DFT results

r2SCAN predicts that Y3Pd20Si6 (Fm-3m) has a highest vibration at Γ, without the longitudinal shift of 373 cm⁻¹, a lowest optical vibration of 51 cm⁻¹ and a frequency of Y in step with its own copies of 133 cm⁻¹.
r2SCAN gives TiVH4 (P4/mmm) a highest vibration at Γ, without the longitudinal shift of 1348 cm⁻¹, a lowest optical vibration of 224 cm⁻¹ and a frequency of H in step with its own copies of 1235 cm⁻¹.
r2SCAN gives KInCl4 (Pnna) a highest vibration at Γ, without the longitudinal shift of 340 cm⁻¹, a strongest Raman line between 120 and 400 cm⁻¹ of 310 cm⁻¹, a scattering efficiency of the strongest Raman line between 120 and 400 cm⁻¹ of 121.2 10⁻⁹ per cm and steradian, a scattering efficiency of all the Raman lines between 120 and 400 cm⁻¹, longitudinal ones aside of 285.4 10⁻⁹ per cm and steradian and a share of the strongest Raman line between 120 and 400 cm⁻¹ in the spectrum's area of 24 %.
r2SCAN gives Li3CaC2 (P-1) a highest vibration at Γ, without the longitudinal shift of 1632 cm⁻¹, a lowest optical vibration of 102 cm⁻¹ and a root-mean-square frequency of the vibrations of 486 cm⁻¹.
r2SCAN predicts that Li2TiMoSi4 (P4/mmm) has a highest vibration at Γ, without the longitudinal shift of 531 cm⁻¹, a lowest optical vibration of 156 cm⁻¹ and a root-mean-square frequency of the vibrations of 319 cm⁻¹.
r2SCAN gives K2BaCr2O8 (R-3m) a highest vibration at Γ, without the longitudinal shift of 945 cm⁻¹, a frequency of the strongest infrared line of 915 cm⁻¹, a share of the strongest infrared line in the strength of all of 61 %, a strength of the strongest infrared line of 3273 km/mol per formula unit and a strength per volume of all the infrared lines of 26.73 km/mol per Å³.
r2SCAN gives cobalt diphosphide (Pnnm) a highest vibration at Γ, without the longitudinal shift of 485 cm⁻¹, a lowest optical vibration of 230 cm⁻¹ and a root-mean-square frequency of the vibrations of 315 cm⁻¹.
r2SCAN predicts that CaPt2Au3 (P6/mmm) has a highest vibration at Γ, without the longitudinal shift of 213 cm⁻¹, a lowest optical vibration of 27 cm⁻¹ and a frequency of Ca in step with its own copies of 113 cm⁻¹.
r2SCAN gives LaIrBeH2 (P63/mmc) a highest vibration at Γ, without the longitudinal shift of 1982 cm⁻¹, a lowest optical vibration of 73 cm⁻¹ and a frequency of H in step with its own copies of 1282 cm⁻¹.
When LiAlH4 (P21/c) is measured, the highest zone-centre phonon is 1837 cm⁻¹ (Raman). r2SCAN predicts that lithium aluminium hydride (I41/a) has a highest vibration at Γ, without the longitudinal shift of 1789 cm⁻¹, a strongest Raman line between 120 and 400 cm⁻¹ of 173 cm⁻¹, a scattering efficiency of the strongest Raman line between 120 and 400 cm⁻¹ of 200.2 10⁻⁹ per cm and steradian, a scattering efficiency of all the Raman lines between 120 and 400 cm⁻¹, longitudinal ones aside of 352.6 10⁻⁹ per cm and steradian and a share of the strongest Raman line between 120 and 400 cm⁻¹ in the spectrum's area of 8 %.
r2SCAN predicts that SrBe3P3 (Pm-3n) has a highest vibration at Γ, without the longitudinal shift of 617 cm⁻¹, a lowest optical vibration of 59 cm⁻¹ and a frequency of Sr in step with its own copies of 64 cm⁻¹.
r2SCAN gives CaGaCl3 (R3c) a highest vibration at Γ, without the longitudinal shift of 251 cm⁻¹, a frequency of the strongest infrared line of 247 cm⁻¹, a share of the strongest infrared line in the strength of all of 33 %, a strength of the strongest infrared line of 351 km/mol per formula unit and a strength per volume of all the infrared lines of 7.36 km/mol per Å³.
r2SCAN+rVV10 predicts that alpha-aluminium fluoride (R-3c) has a highest vibration at Γ, without the longitudinal shift of 699 cm⁻¹, a strongest Raman line between 120 and 400 cm⁻¹ of 219 cm⁻¹, a scattering efficiency of the strongest Raman line between 120 and 400 cm⁻¹ of 13.6 10⁻⁹ per cm and steradian, a scattering efficiency of all the Raman lines between 120 and 400 cm⁻¹, longitudinal ones aside of 14.5 10⁻⁹ per cm and steradian and a share of the strongest Raman line between 120 and 400 cm⁻¹ in the spectrum's area of 93 %.
r2SCAN gives K2S2O5 (P21/m) a highest vibration at Γ, without the longitudinal shift of 1176 cm⁻¹, a strongest Raman line between 120 and 400 cm⁻¹ of 231 cm⁻¹, a scattering efficiency of the strongest Raman line between 120 and 400 cm⁻¹ of 188.8 10⁻⁹ per cm and steradian, a scattering efficiency of all the Raman lines between 120 and 400 cm⁻¹, longitudinal ones aside of 268.7 10⁻⁹ per cm and steradian and a share of the strongest Raman line between 120 and 400 cm⁻¹ in the spectrum's area of 40 %.
r2SCAN predicts that CsRb(N3)2 (P4/m) has a highest vibration at Γ, without the longitudinal shift of 2105 cm⁻¹, a strongest Raman line between 120 and 400 cm⁻¹ of 151 cm⁻¹, a scattering efficiency of the strongest Raman line between 120 and 400 cm⁻¹ of 496.3 10⁻⁹ per cm and steradian, a scattering efficiency of all the Raman lines between 120 and 400 cm⁻¹, longitudinal ones aside of 499.7 10⁻⁹ per cm and steradian and a share of the strongest Raman line between 120 and 400 cm⁻¹ in the spectrum's area of 36 %.
r2SCAN predicts that YIrSe3 (Cmcm) has a highest vibration at Γ, without the longitudinal shift of 240 cm⁻¹.